First-principles data

Crystal & Space group & Case & experimental value & Functional & Remark & Result \\
\hline
Zn3InAlO6 & R3m & - & - & DFT (r2SCAN) & - & Al quadrupolar coupling constant C$_Q$ (absolute value) 8.95 MHz; highest ν$_{NQR}$(Al) 2.69 MHz \\
C$_{17}$H$_{19}$IN$_2$O & P$\bar{1}$, triclinic & - & - & r2SCAN+rVV10 & - & I quadrupolar coupling constant C$_Q$ (absolute value) 1803 MHz; highest ν$_{NQR}$(I) 540 MHz \\
MgPt gate electrode on a-HfO$_2$ & - & - & - & DFT (r2SCAN) & a learned potential made the glass; this method failed a lab check: effective work function on HfO₂ & effective metal work function 3.788 eV \\
Ti$_2$ZrAl$_5$ & I4/mmm, tetragonal & - & - & SCAN+rVV10 & - & density of electronic states g(E) within roughly 0.2 eV on either side of the Fermi level 0.475 states/eV per atom \\
KNiPS$_4$ & P4$_2$/mnm, tetragonal & - & - & r2SCAN+rVV10 & - & vibrational free energy F$_{vib}$ at T = 50 K 45 meV per atom; vibrational free energy F$_{vib}$ at T = 100 K 41 meV per atom; vibrational free energy F$_{vib}$ at T = 200 K 24 meV per atom; vibrational free energy F$_{vib}$ at T = 298 K -2 meV per atom; vibrational free energy F$_{vib}$ at T = 600 K -122 meV per atom; vibrational free energy F$_{vib}$ at T = 1000 K -339 meV per atom \\
Fe6AlGe & P-6m2 & spins alternating (0001) planes & - & optB88-vdW & - & magnetic moment per atom 0.01 Bohr magnetons per atom \\
Na$_2$Ga$_2$Se$_3$Te & C2, monoclinic & - & - & DFT-PBEsol & - & frequency of the lowest Γ-point optical mode (negative values denote imaginary frequencies) 41.32 1/cm; average ε$_∞$ 6.015; directionally averaged long-wavelength refractive index 2.453 \\
cubic LaFeO$_3$ & - & - & - & DFT (r2SCAN) & doubtful & frequency of the lowest Γ-point optical mode (negative values denote imaginary frequencies) 73.45 1/cm \\
BiSb & R3m, rhombohedral & - & - & r2SCAN+rVV10 & - & Sb quadrupolar coupling constant C$_Q$ (absolute value) 77.6 MHz; highest ν$_{NQR}$(Sb) 23.3 MHz \\
TiNbPd$_2$ & P4/mmm, tetragonal & - & - & DFT (r2SCAN) & - & CIELAB lightness L* 81; a* 4; b* (CIELAB color) 8; C* (CIELAB color) 9 \\
body-centered cubic Nb & - & - & C44 28 GPa (bcc, single crystal, ultrasonic) & r2SCAN+rVV10 & - & second-order elastic constant C$_{33}$ 258 GPa; second-order elastic constant C$_{44}$ 13.7 GPa; second-order elastic constant C$_{66}$ 13.7 GPa \\
Ba2(AsO4)F & C2/m & - & - & DFT (r2SCAN) & - & ρ 5.38 g/cm³; E$_{coh}$ per atom 5.21 eV per atom \\
Li2BeSiO4 & Pc & holes & - & r2SCAN + SOC & - & thermopower at 900 K for a doping level of 1e+18 cm⁻³ 848 μV/K; thermopower at 900 K for a doping level of 1e+19 cm⁻³ 650 μV/K; thermopower at 900 K for a doping level of 1e+20 cm⁻³ 452 μV/K; thermopower at 900 K for a doping level of 1e+21 cm⁻³ 257 μV/K \\
FeP$_3$O$_{11}$(11$\bar{1}$) surface & C2/c, monoclinic & terminated by O over a half-occupied layer of O, O, P, a half-occupied layer of O, O, O and P & - & r2SCAN+U & - & displacement of surface oxygen atoms away from the middle of the slab 0.05 Å \\
wolframite-type MnMoO$_4$ & - & - & MnMoO4 (C2/m): highest zone-centre phonon 944 cm⁻¹ (powder, Raman spectroscopy) & r2SCAN+U & without LO-TO splitting & highest Γ-point phonon frequency 831 1/cm \\
VNiGa$_2$ & P4/mmm, tetragonal & - & - & DFT-PBEsol & without LO-TO splitting & highest Γ-point phonon frequency 279 1/cm \\